With r²SCAN+rVV10, we obtain for Sn14Sb46Te21S19 glass (remark: a learned potential made the glass) a density of 5.628 g/cc, a modulus of elasticity in tension of 25.972 GPa, an average coordination number of 2.883, a bond length (mean) of 2.816 Å and a ΔE_form of -0.073 eV per atom.
Experiment gives Ba2In2O5 (Ima2) an optical gap of 2.94 eV (at an unstated temperature, by diffuse reflectance spectroscopy, on a polycrystal). Calculations on Ba2In2O5 [I-42m] with HSE06 hybrid DFT yield a theoretical minimum direct band gap of 3.31 eV and a theoretical E_g^SOC of 3.01 eV.
Calculations on BaAg5(11-21) (P6/mmm)/Pb3O4(100) (Pbam) with r²SCAN+rVV10 (remark: this method failed a lab check: work of separation) yield a work of separation per unit area of 1.23 J/m^2.
Calculations on La3Ag2Sn [Cmmm] with r2SCAN meta-GGA yield a CIELAB lightness L* of 77, a color coordinate a* of 2, a b* value of 5 and a CIELAB chroma C* of 5.
With r2SCAN meta-GGA, we obtain for Ba2MgTeO6 [Fm-3m, No. 225] a high-frequency dielectric constant of 3.75, an ε_ion of 10.6, a refraction index of 1.94, a refractive index anisotropy (Δn) of 0.000, a below-gap reflectance of 0.102 and a high-frequency polarizability α_∞ of 15.4 Å³ per formula unit.
Calculations on a N-for-O substitution in Li5ReO6 [C2/m, No. 12] (lattice site 4i, frac. coords [0.27, 0, 0.73]) with r²SCAN with HSE06 band edges yield a number of unpaired electrons in the +3 charge state of 2, a number of unpaired electrons in the +2 charge state of 1, a number of unpaired electrons in the +1 charge state of 0.00 and a number of unpaired electrons in the -1 charge state of 0.00.
Calculations on CdGaAsSe [R3m, No. 160] with r²SCAN+rVV10 yield an E_form of -0.54 eV per atom.
With HSE06 hybrid DFT, we obtain for GeSn3S7Se [P3m1, No. 156] (fixed HfSn3S7Se cell) a theoretical E_gap of 0.93 eV.
Calculations on PtCu2Zn4 [I4/mmm, No. 139] with r2SCAN meta-GGA yield an average partial charge on platinum by Bader partitioning of -1.08 e, an average partial charge on copper by Bader partitioning of -0.07 e and an average partial charge on zinc by Bader partitioning of 0.30 e.
With HSE06 hybrid DFT, we obtain for Hf4Zr4Mo3WIr4 [P-43m, No. 215] (+1.5% (001) biaxial strain) an atomic volume of 18.0 A^3/atom.
Calculations on Ca2PtAg [Fm-3m, No. 225] with r2SCAN meta-GGA yield a D(E_F) with spin-orbit interaction of 0.56 per eV per atom.
Calculations on an O self-interstitial in Al2Ge2O7 [C2/c, No. 15] with r²SCAN with HSE06 band edges yield a number of unpaired electrons in the +1 charge state of 1, a number of unpaired electrons in the 0 charge state of 0.00, a number of unpaired electrons in the -1 charge state of 1 and a number of unpaired electrons in the -2 charge state of 0.00.
With r2SCAN meta-GGA, we obtain for Sc2Pd4GeSi [Amm2, No. 38] a Ge-site V_zz of 4.03 ×10²¹ V/m², a η_Q(Ge) of 0.43, a magnitude of C_Q(Ge) of 19.1 MHz, a highest Ge NQR frequency of 3.14 MHz, a Si-site V_zz of -1.12 ×10²¹ V/m² and a η_Q(Si) of 0.84.
With r2SCAN meta-GGA, we obtain for tin niobate (SnNb2O6) [R3m, No. 160] an avg. Bader vol. (Sn) of 23.5 Å³, an avg. Bader vol. (Nb) of 9.2 Å³ and an avg. Bader vol. (O) of 13.9 Å³.
Calculations on Fe8N [I4/mmm, No. 139] with r2SCAN meta-GGA yield an iron 3d density of states at the Fermi energy per eV per iron atom of 0.34 and a nitrogen 2p density of states at the Fermi energy per eV per nitrogen atom of 0.19.
Calculations on p-type transport in 6H-perovskite Ba3CaSb2O9 with HSE06+SOC (remark: The holes are so heavy that they may hop rather than move in bands, which the calculation assumes) yield a (PF/τ)_max (300 K) of 11 ×10¹⁰ W/(m K² s), a (PF/τ)_max (600 K) of 14 ×10¹⁰ W/(m K² s) and a (PF/τ)_max (900 K) of 17 ×10¹⁰ W/(m K² s).
Calculations on Ca2YGaO [P4/mmm, No. 123] with r2SCAN meta-GGA yield an absorptance averaged over the solar spectrum in the opaque limit of 55 %, a visible light transmittance of a 10 nm film of 29 %, a hyperbolic bandwidth of 0.00 eV and a mean interband ε″ (800–2500 nm) of 16.
With r2SCAN meta-GGA, we obtain for Sc6FeSn2 [P-62m, No. 189] a d ln M/d ln V of 0.93 and a bulk modulus under hydrostatic loading of 71.9 GPa.
With r2SCAN meta-GGA, we obtain for Ba2SrTi2O7 [I4/mmm, No. 139] an electron effective mass m_n* (density of states) of 1.5 m_0, a N_C (300 K) of 4.8e+19 cm^-3, a gap to the next-higher conduction band of 0.07 eV, an effective mass (holes) of 4.8 m_0, a hole DOS effective mass of 13 m_0 and an effective density of states for holes at T = 300 K of 1.2e+21 cm^-3.
With r2SCAN meta-GGA, we obtain for CaZnGe2N4 [I-4, No. 82] an rms displacement of Ca along c at 298 K of 0.140 Å, an rms displacement of Ca perpendicular to c at 298 K of 0.072 Å, an rms displacement of Zn along c at 298 K of 0.087 Å, an rms displacement of Zn perpendicular to c at 298 K of 0.084 Å, an rms displacement of Ge along c at 298 K of 0.067 Å and an rms displacement of Ge perpendicular to c at 298 K of 0.062 Å.
With r2SCAN meta-GGA, we obtain for Y3Rh3Ga8 [Immm, No. 71] a % change in a per 1% change in cell volume of 0.29, a per cent change in b-axis length for a unit-cell volume change of 1 per cent of 0.38 and a linear strain along c (%) per 1% increase in volume of 0.33.
With r2SCAN meta-GGA, we obtain for LiBaAgGeS4 [I-4, No. 82] (for T = 300 K) a median mean free path Λ of thermal energy carriers of 23 nm, a thermal-conductivity-weighted median phonon group velocity of 2.1 km s⁻¹ and a median relaxation time τ of the heat carriers of 11 ps.
With r2SCAN meta-GGA, we obtain for NaBe2GaF8 [C2/m] an E_form of -3.20 eV per atom.
Calculations on Hf0.85Zr0.09Sc0.06O0.788N0.788 glass with r²SCAN+rVV10 (remark: a learned potential made the glass) yield an average Hf Born effective charge Z* of 4.87 e, an average N Born effective charge Z* of -3.37 e, an average O Born effective charge Z* of -2.77 e, an average Sc Born effective charge Z* of 3.95 e and an average Zr Born effective charge Z* of 4.98 e.
With r²SCAN shifted to the HSE06 gap, we obtain for Tl2PbZnF6 [R-3, No. 148] an ordinary refractive index at 589 nm of 1.86 and a real part of the refractive index for E ∥ c at 589 nm of 1.89.
With r2SCAN meta-GGA, we obtain for Ca3Ni7Pd2 [R-3m] an average partial charge on calcium by Bader partitioning of 1.31 e, an average partial charge on nickel by Bader partitioning of -0.40 e and an average partial charge on palladium by Bader partitioning of -0.56 e.
Calculations on Nowotny–Juza lithium zinc phosphide with r2SCAN meta-GGA yield a modulus of rigidity of 41 GPa and a modulus of elasticity in tension of 104 GPa.
With r2SCAN meta-GGA, we obtain for V2Al5 [P4/mbm, No. 127] a magnetic moment per atom of 0.00 μB per atom.
Calculations on EuBi2O4Cl [P4/mmm] with r2SCAN meta-GGA yield a K_0 of 74 GPa.
Calculations on NbVS5 [P21/m, No. 11] with r²SCAN+rVV10 yield a spin polarization P of the electric current of 9 %.
Calculations on Fe5RhIr2 [I4/mmm] with r2SCAN meta-GGA yield an average partial charge on iron by Bader partitioning of 0.55 e, an average partial charge on rhodium by Bader partitioning of -0.62 e and an average partial charge on iridium by Bader partitioning of -1.06 e.
With r2SCAN meta-GGA, we obtain for AgGaCr4Se8 [F-43m, No. 216] a centroid of the occupied Cr 3d PDOS (E_VBM = 0) of -2.10 eV, a Se 4p electron count per atom (filled states) of 4.6 and a centroid of the occupied Se 4p PDOS (E_VBM = 0) of -2.93 eV.